Calculated properties

We ran r²SCAN on Hf2TiSb (I-42m) and found that its D_calc is 10.41 g/cm3, its decomposition energy (negative if stable) is 75 meV per atom, its cohesion energy is 5.36 eV per atom and its density of states at the Fermi energy is 0.79 per eV per atom.

In the lab, KCl (Fm-3m) at ambient pressure shows a band gap of 8.2 eV. We ran r²SCAN+D3(BJ) on KCl (potassium chloride) (at 4 gigapascals) and found that its theoretical minimum direct energy gap is 6.493 eV.

When Ta2VB4C (R-3m) is calculated with r²SCAN, the average volume per atom is 9.1 Å^3/atom.

We ran r²SCANh on NaLi3H4 (Cmmm) and found that its theoretical energy gap is 4.77 eV.

We ran PBE+rVV10L on ordered Mg0.5Zn0.5O (P-4m2) and found that its average volume per atom is 12.2 Å^3/atom.

When PdTe2 (palladium ditelluride) (P-3m1) is calculated with PET-MAD-S 1.6 (machine-learned potential), the frequency of the lowest Γ-point optical mode (negative values denote imaginary frequencies) is 78.75 cm^-1.

When Li5SbS4 (Cmc21) is calculated with HSE, the average volume per atom is 18.3 Å^3/atom.

We ran GGA-PBEsol on δ′-niobium nitride and found that its square-wire resistivity ρ (w = 8 nm, T = 300 K) is 25.4 μΩ cm.

When LiGdO2 (P21/c) is calculated with GGA-PBE, the average volume per atom is 11.7 Å^3/atom.

We ran GGA-PBE on ScTlSeS (P2/m) (1 + 1 superlattice) and found that its hole effective mass mh* harmonically averaged over directions is 0.269 m_0.

Experimentally, LiH (Fm-3m) at ambient pressure has a Poisson's ratio of 0.08 (polycrystal, 298 K, 7Li isotope, ultrasound), a longitudinal speed of sound of 10.15 km/s (polycrystal, 298 K, 7Li isotope, Voigt average of single-crystal constants, ultrasound), a transverse speed of sound of 7.18 km/s (polycrystal, 298 K, 6Li isotope, ultrasound) and a Debye temperature of 1135 K (from elastic constants, from ultrasonic elastic constants). We ran GGA-PBEsol on NaCl-type lithium hydride (at 5 gigapascals) and found that its ν (Hill average) is 0.113, its polycrystalline longitudinal elastic wave velocity vl is 11.73 km/s, its vt (polycrystal) is 7.750 km/s and its Debye temperature from elastic constants is 1319 K.

We ran r²SCAN on Ti2MnRh (Fm-3m) and found that its average volume per atom is 13.8 Å^3/atom.